| compound | space group | case | functional | remark | result | experiment |
|---|---|---|---|---|---|---|
| GdBiTi2O7 | P21 | temperature: 300 | r2SCAN+U | - | share of the heat-carrying phonons' scattering that is by four-phonon collisions at 300 K by the Boltzmann equation in r2SCAN+U 17.0 %; free path beyond which half of the heat is carried at 300 K by the Boltzmann equation in r2SCAN+U 21.7 nm | - |
| SrLa2YSe4 | P2/m | - | r2SCAN+rVV10 | - | permittivity at 633 nm (ε1) -0.57; permittivity at 633 nm (ε2) 3.0 | - |
| AuS2O6F2 | P-1 | - | r2SCAN+rVV10 shifted to the HSE06 gap | - | refractive index at long wavelengths 1.70; electronic permittivity 2.88; refractive index at 589 nm 1.77; birefringence at long wavelengths 0.236; birefringence at 589 nm 0.369; onset of direct absorption at 1 per μm 2.66 eV | - |
| AuV2O6 | Ibam | - | r2SCAN+U | - | electrons per atom (filled shells, Au 5d) 9.1; band centre from the valence band top (filled shells, Au 5d) -3.83 eV; electrons per atom (filled shells, V 3d) 2.9; band centre from the valence band top (filled shells, V 3d) -4.69 eV; electrons per atom (filled shells, O 2p) 4.8; band centre from the valence band top (filled shells, O 2p) -3.95 eV | - |
| Mn13Ge2 | P-1 | - | r2SCAN | - | elastic constant (C11) 160 GPa; elastic constant (C12) 21.4 GPa; elastic constant (C13) 63.1 GPa; elastic constant (C22) 155 GPa; elastic constant (C23) 58.3 GPa; elastic constant (C33) 122 GPa | - |
| K3Bi2ScS6 | C2/m | - | r2SCAN+SOC | - | valence spin splitting 0.00 meV; valence spin splitting coefficient α 0.00 eV Å; conduction spin splitting 0.00 meV; conduction spin splitting coefficient α 0.00 eV Å | - |
| NbGe2 | P3212 | Bi_Ge defect, 1 in every 18 substituted | LDA | - | density of states within about 0.4 eV of the Fermi level 0.371 states/eV per atom | - |
| Sr2IrIn3 | P63/mmc | - | r2SCAN | - | unscreened plasma energy of free electrons 3.40 eV; least unscreened plasma energy over polarisations 2.79 eV; lowest plasmon 11.80 eV; sunlight absorbed by an opaque piece 46 %; daylight through a 10 nm film 24 %; width of hyperbolic range 0.00 eV | - |
| AgCd2AlTe4 | I-42m | V_Al defect | HSE06 | - | transition level above valence band (+3/+2) 0.02 eV; transition level below conduction band (+3/+2) 1.81 eV; transition level above valence band (0/-2) 0.91 eV; transition level below conduction band (0/-2) 0.92 eV; transition level above valence band (-2/-3) 1.23 eV; transition level below conduction band (-2/-3) 0.60 eV | - |
| MnSbO2At | P21/m | - | HSE06 | - | calculated band gap 2.1 eV | - |
| Ag6Al (0 0 1) surface | C2/m | 12.6 Å thick film | mBEEF | - | density of states within about 0.2 eV of the Fermi level 0.268 states/eV per atom | - |
| RbLi2AsS4 | I-42m | - | r2SCAN | - | energy above hull 3 meV/atom; cohesive energy 3.31 eV/atom; density 2.66 g/cm³ | - |
| PtGeSe4 | C2/m | - | r2SCAN and r2SCAN+rVV10 | - | electronic permittivity 13.4; ionic permittivity 4.57; refractive index 3.66; birefringence 0.606; reflectance below the gap 0.326; electronic polarisability 25.7 Å³ per formula unit | - |
| CdBe2Se3 | Fdd2 | Li on Be's site, site 8a at 0 0 0.5, in the growth that favours it most | r2SCAN with HSE06 band edges | further charges may be stable | formation energy with Fermi level at valence band top (charge 0) 0.59 eV; formation energy with Fermi level at valence band top (charge -1) 0.96 eV | - |
| NdTm3S6 | P21/m | T/K = 600 | r2SCAN | - | frequency below which heat is carried in 100 nm grains (50%) 54 cm-1; frequency below which heat is carried in 100 nm grains (90%) 111 cm-1 | - |
| KAg2PtF8 | P-1 | - | r2SCAN | - | electron density of states mass 20 m_e; effective density of conduction states at 300 K 2.2e+21 per cm³; distance to the next conduction band of its spin 1.71 eV; hole mass 8.3 m_e; hole density of states mass 8.2 m_e; effective density of valence states at 300 K 5.9e+20 per cm³ | - |
| Ni3PtAl4 | P4/mmm | - | r2SCAN | - | mean Bader basin volume (Ni) 17.8 Å³; mean Bader basin volume (Pt) 23.0 Å³; mean Bader basin volume (Al) 5.7 Å³ | - |
| cubic SrCl2 | - | under biaxial strain of -4.5% in the (001) plane, other dimensions fixed | GW (G₀W₀@PBE) | - | calculated smallest direct gap 7.724 eV | unstrained SrCl2 (Fm-3m): band gap 7.5 eV (Cl K and L2) |
| Zr2Pt2Zn3 | C2/m | - | r2SCAN | - | absorption of a small sphere in water (400 to 700 nm) 17 μm²/μm³; absorption of a small sphere in water (700 to 1350 nm) 5.4 μm²/μm³ | - |
| Tl2IrBr2F4 | C2/m | - | r2SCAN+rVV10 | - | energy above hull 44 meV/atom; cohesive energy 3.54 eV/atom; density 7.47 g/cm³; formation energy with spin-orbit coupling -1.422 eV/atom | - |
| YZnPO | R-3m | electrons | HSE06+SOC | - | Seebeck coefficient at 900 K (doping 1e+18 per cm³) -735 μV/K; Seebeck coefficient at 900 K (doping 1e+19 per cm³) -537 μV/K; Seebeck coefficient at 900 K (doping 1e+20 per cm³) -340 μV/K; Seebeck coefficient at 900 K (doping 1e+21 per cm³) -152 μV/K | - |
| AlMo5 | Cmmm | under biaxial strain of +1.5% in the (010) plane, other dimensions fixed | HSEsol | - | calculated band gap 0.0 eV | - |
| Li2HfTiIr2Ge2 | P-4m2 | - | r2SCAN | - | hole mass (in the ab plane) 0.56 m_e; hole mass (along c) 1.2 m_e | - |
| 4H-SiC | P63mc | F on C's site next to interstitial N | HSE06 | F_C–N_i(+2) can rearrange into a lower defect; F_C–N_i can rearrange into a lower defect; N_i can rearrange into a lower defect | binding energy (positive if they attract) (F_C(+2) + N_i(0) → F_C–N_i(+2)) 3.15 eV | - |
| K2Nb3SbO11 | P1 | - | r2SCAN | - | shear modulus 63 GPa; Young's modulus 168 GPa | - |
| Ga4TiO8 | C2/m | Ti on Ga's site, site 4i at 0.24 0 0.64 | r2SCAN with HSE06 band edges | further charges may be stable | zero phonon line (hole capture at charge 0) 3.57 eV; relaxation energy (hole capture at charge 0) 0.85 eV; mean phonon energy (hole capture at charge 0) 77 meV; lower bound on the Huang Rhys factor (hole capture at charge 0) 11.0; classical barrier to nonradiative capture (hole capture at charge 0) 2.16 eV; emission peak if radiative (hole capture at charge 0) 2.72 eV | - |
| Au9CdIn2 | P-3m1 | - | HISS | - | calculated band gap 0.0 eV | - |
| Si2BAs | I-42d | - | r2SCAN shifted to the HSE06 gap | - | refractive index at 589 nm (across c) 3.60; refractive index at 589 nm (along c) 3.41 | - |
| hexagonal Ti2AlN (0001) grown on hexagonal Co (0001) | - | - | r2SCAN+rVV10 | - | work of separation 5.36 J/m²; shortest distance across 2.39 Å; contact potential -0.11 eV | - |
| Sr2CaAg2 | P4/mbm | neutral Ag_i defect, 30 atoms per supercell | PBEsol | - | density of states within about 0.4 eV of the Fermi level 0.651 states/eV per atom | - |
| La2PdAl7 | I41md | - | r2SCAN | - | plasma frequency 2.95 eV; rms Fermi velocity 5.73 ×10⁵ m/s; resistivity times mean free path 36.1 ×10⁻¹⁶ Ω m²; lowest plasma frequency 2.31 eV; highest plasma frequency 3.23 eV; resistivity times mean free path along best axis 31.8 ×10⁻¹⁶ Ω m² | - |
| Sc2RuGa8 | P4/mmm | - | r2SCAN | - | plasma frequency 4.63 eV; rms Fermi velocity 6.89 ×10⁵ m/s; resistivity times mean free path 16.8 ×10⁻¹⁶ Ω m²; lowest plasma frequency 4.16 eV; highest plasma frequency 4.84 eV; resistivity times mean free path along best axis 15.4 ×10⁻¹⁶ Ω m² | - |